Computed values

LAK predicts that Be₃CdS₂Se₂ (space group R3m) has a CBM effective mass of 0.42 mₑ.

DFT-r2SCAN predicts that RhIrGe₄ (space group C2/c) has an average Bader volume of Rh of 18.4 Å³, an average Bader volume of Ir of 21.1 Å³ and an average Bader volume of Ge of 15.8 Å³.

DFT-r2SCAN gives LiTaN2 (space group R-3m) an enthalpy of formation of -1.23 eV per atom.

HSE06 with spin–orbit coupling predicts that p-type conduction in SrTaAsO₆ (space group P312) (remark: The holes are so heavy that they may hop rather than move in bands, which the calculation assumes) has a thermopower at 300 K for a doping level of 1e+18 cm⁻³ of 799 μV/K, a thermopower at 300 K for a doping level of 1e+19 cm⁻³ of 601 μV/K, a thermopower at 300 K for a doping level of 1e+20 cm⁻³ of 403 μV/K and a thermopower at 300 K for a doping level of 1e+21 cm⁻³ of 208 μV/K.

r2SCAN+rVV10 predicts that RbI₂Br (space group Pnma) has a volume of 39.1 Å^3/atom.

r2SCAN+U gives CaFe₃O(PO₄)₃ (space group P2₁/m) (temperature: 600 K) a cubic anharmonic force as a percentage of the harmonic force at classical thermal displacements of 19, a percent of heat-carrying phonon scattering due to four-phonon processes of 29 and a coherence contribution to lattice thermal conductivity in percent of 47.

DFT-r2SCAN predicts that Pt2Os3O7 (space group Pnma) has a magnetic moment per atom of 0.00 Bohr magnetons per atom.

DFT-PBEsol predicts that HfZn₃ (space group P4/mmm) (remark: doubtful) has a mean Fermi speed of 6.612 10⁵ m/s.

r2SCAN+U gives CaMg₆MnO₈ (space group P4/mmm) a size of the Mn NMR quadrupolar coupling CQ of 27.7 MHz and a highest Mn NQR frequency of 8.31 MHz.

r2SCAN+rVV10 gives ZnTe (space group Cmcm) a number of electrons in occupied 3d states per Zn atom of 10, an EF-referenced center of mass of the occupied Zn 3d partial DOS of -7.42 eV, a number of electrons in occupied 5s states per Te atom of 1.9, an EF-referenced center of mass of the occupied Te 5s partial DOS of -11.45 eV, a number of electrons in occupied 5p states per Te atom of 4.9 and an EF-referenced center of mass of the occupied Te 5p partial DOS of -2.90 eV.

r2SCAN+rVV10 predicts that SrCaY₄S₈ (space group R3m) (temperature: 300 K) has a median phonon mean free path for heat conduction of 62 nm, a median group velocity of heat-carrying phonons of 2.4 km s⁻¹ and a median phonon scattering time for heat-carrying modes of 23 ps.

HSE06 with spin–orbit coupling predicts that p-type conduction in monoclinic SiAs has a thermopower at 300 K for a doping level of 1e+18 cm⁻³ of 548 μV/K, a thermopower at 300 K for a doping level of 1e+19 cm⁻³ of 349 μV/K, a thermopower at 300 K for a doping level of 1e+20 cm⁻³ of 148 μV/K and a thermopower at 300 K for a doping level of 1e+21 cm⁻³ of 15 μV/K.

DFT-r2SCAN gives hemusite (Cu₆SnMoS₈) a volume of 19.6 Å^3/atom.

DFT-r2SCAN predicts that Sc8Ge3SeS4 (space group R-3m) has an average Bader charge of Sc of 1.64 e, an average Bader charge of Ge of -1.85 e, an average Bader charge of Se of -1.45 e and an average Bader charge of S of -1.52 e.

DFT-r2SCAN gives PrNiGe₃ (space group Cmmm) an Im ε_inter at ħω = 0.5 eV of 33, an Im ε_inter at ħω = 0.75 eV of 28, an Im ε_inter at ħω = 1 eV of 24, an Im ε_inter at ħω = 1.25 eV of 28, an Im ε_inter at ħω = 1.5 eV of 25 and an Im ε_inter at ħω = 2 eV of 20.

r2SCAN+rVV10 predicts that Pa2SCl8 (space group C2/m) has a volume of 34.4 Å^3/atom.

DFT-r2SCAN predicts that Y₅GaS₄ (space group I4/m) has an Y 4d projected DOS at the Fermi level (states/eV per Y atom) of 0.44, a Ga 4s projected DOS at the Fermi level (states/eV per Ga atom) of 0.004, a Ga 4p projected DOS at the Fermi level (states/eV per Ga atom) of 0.26 and a S 3p projected DOS at the Fermi level (states/eV per S atom) of 0.057.

DFT-HSE06 predicts that F on O's site in scheelite-type SrMoO4 (space group I41/a) has an ε(0/+) − Ev of 3.65 eV and an Ec − ε(0/+) of 1.59 eV.

DFT-r2SCAN gives YCuSn (space group Pnma) an Im ε_inter at ħω = 3 eV of 13 and an Im ε_inter at ħω = 5 eV of 8.4.

r2SCAN+rVV10 predicts that Ba₃SbAs (space group P2₁/c) has a convex hull distance ΔE_hull of 28 meV atom⁻¹, an E_coh of 3.80 eV per atom, a ρ_calc of 4.96 g/cm^3 and an energy of formation including the spin-orbit interaction of -1.300 eV per atom.

DFT-r2SCAN gives FePd₄In (space group C2/m) an electric field gradient Vzz at Fe of -1.53 ×10²¹ V/m², a quadrupole asymmetry parameter for iron of 0.52, an electric field gradient Vzz at In of -3.33 ×10²¹ V/m², a quadrupole asymmetry parameter for indium of 0.73, a size of the In NMR quadrupolar coupling CQ of 62.2 MHz and a highest In NQR frequency of 9.90 MHz.

DFT-r2SCAN predicts that V₂CoPd (space group P4/mmm) has a perceptual lightness L* of 82, an a* (CIELAB colour) of -1, a b* value of 1 and a chroma C* of 1.

r2SCAN with HSE06 band edges gives Li at the Be position in MgBeSi₂P₄ (space group I-4) (in the growth environment that most promotes this defect) (remark: further charges may be stable) an energy of formation for net charge +1 with the electron chemical potential at the VBM of 1.33 eV, an energy of formation for net charge 0 with the electron chemical potential at the VBM of 1.18 eV and an energy of formation for net charge -1 with the electron chemical potential at the VBM of 1.39 eV.

Experiment gives W2B (I4/mcm) a volume of 12.26 Å³/atom (diffraction). PET-OMAD-S (machine-learned potential) predicts that W₂B (space group I4/mcm) has a volume of 12.2 Å^3/atom.

DFT-r2SCAN predicts that Nb₅Ir₇ (space group Pmm2) has a number of electrons in occupied 4d states per Nb atom of 4.2, an EF-referenced center of mass of the occupied Nb 4d partial DOS of -2.88 eV, a number of electrons in occupied 5d states per Ir atom of 7.9 and an EF-referenced center of mass of the occupied Ir 5d partial DOS of -3.42 eV.

r2SCAN+rVV10 predicts that I-4 ZnIn2Se4(100) on I-42d MgGeAs2(100) has a work of separation of 1.39 J/m2, a shortest distance across the interface of 2.43 Å and an interface dipole (ID) of 0.96 eV.

DFT-r2SCAN predicts that NaBS₂ (space group R-3c) has a B/G ratio of 3.22, a vl of 3.94 km s⁻¹, a S-wave velocity VS of 1.85 km s⁻¹, a Debye velocity of 2.08 km s⁻¹, a θ_Debye of 226 K and a glass limit of κ_lat of 0.57 W/(m K).

DFT-r2SCAN gives CsAgPbF₆ (space group P312) an electric field gradient Vzz at Cs of -3.18 ×10²¹ V/m², a quadrupole asymmetry parameter for cesium of 0.00, a size of the Cs NMR quadrupolar coupling CQ of 0.263 MHz, a highest Cs NQR frequency of 0.056 MHz, an electric field gradient Vzz at Ag of 3.93 ×10²¹ V/m² and a quadrupole asymmetry parameter for silver of 0.00.

r2SCAN with spin–orbit coupling gives BiInTe (space group Pnma) (remark: The undoped crystal's own electrons and holes change the coefficient by 10 μV/K or more up to 10¹⁹ per cm³ at 600 K and up to 10²⁰ at 900 K, and the second set's often at heavier doping and lower temperature too. Those values, of which some even have their sign reversed, hang on the gap, and on giving electrons and holes the same relaxation time. r2SCAN usually makes a gap too narrow. HSE06 gives these bands a gap of 0.37 eV) a Seebeck coefficient α at 300 K without doping of -205 μV/K, a Seebeck coefficient α at 600 K without doping of -121 μV/K and a Seebeck coefficient α at 900 K without doping of -102 μV/K.

r2SCAN+U predicts that β-CoO₂H has an E(VB) − E(VB−1) of 0.52 eV.

DFT-r2SCAN gives Na₂BeCl₄ (space group Pnma) a CBM effective mass of 0.46 mₑ.

DFT-r2SCAN predicts that ZnH₂Se₂O₈ (space group P2₁/c) has a 11 component of the elastic stiffness tensor in Voigt notation of 69.4 GPa, a 12 component of the elastic stiffness tensor in Voigt notation of 38.5 GPa, a 13 component of the elastic stiffness tensor in Voigt notation of 15.4 GPa, a 22 component of the elastic stiffness tensor in Voigt notation of 106 GPa, a 23 component of the elastic stiffness tensor in Voigt notation of 25.3 GPa and a 33 component of the elastic stiffness tensor in Voigt notation of 39.5 GPa.